Reported measurements

Cu3Se2 (Cu3Se2 type, tP10, P-421m, 10 atoms per cell) | experimental | unit-cell volume 175.6 Å³
Sr4Ti5Si4O22 (C2/m, 70 atoms per cell, diffraction) | experimental | unit-cell volume 846.3 Å³